DFT results

PBEsol run on intermetallic Sc2Rh4ZnSn [R-3m, No. 166], Al_{Zn} center, 1 out of 4 finished: substitution energy = -0.97 eV
r2SCAN run on calcium chromate (CaCrO4) [I41/a, No. 88] finished: quadrupole coupling size (Cr) = 10.5 MHz, highest NQR line (Cr) = 5.23 MHz, field gradient Vzz (O) = 4.09 ×10²¹ V/m², field gradient's asymmetry (O) = 0.34, quadrupole coupling size (O) = 2.53 MHz, highest NQR line (O) = 0.743 MHz [observed: CaCrO4 (I41/amd): quadrupole coupling = 4.55 MHz (for Cr, for ⁵³Cr, at 295 K, by nuclear magnetic resonance)]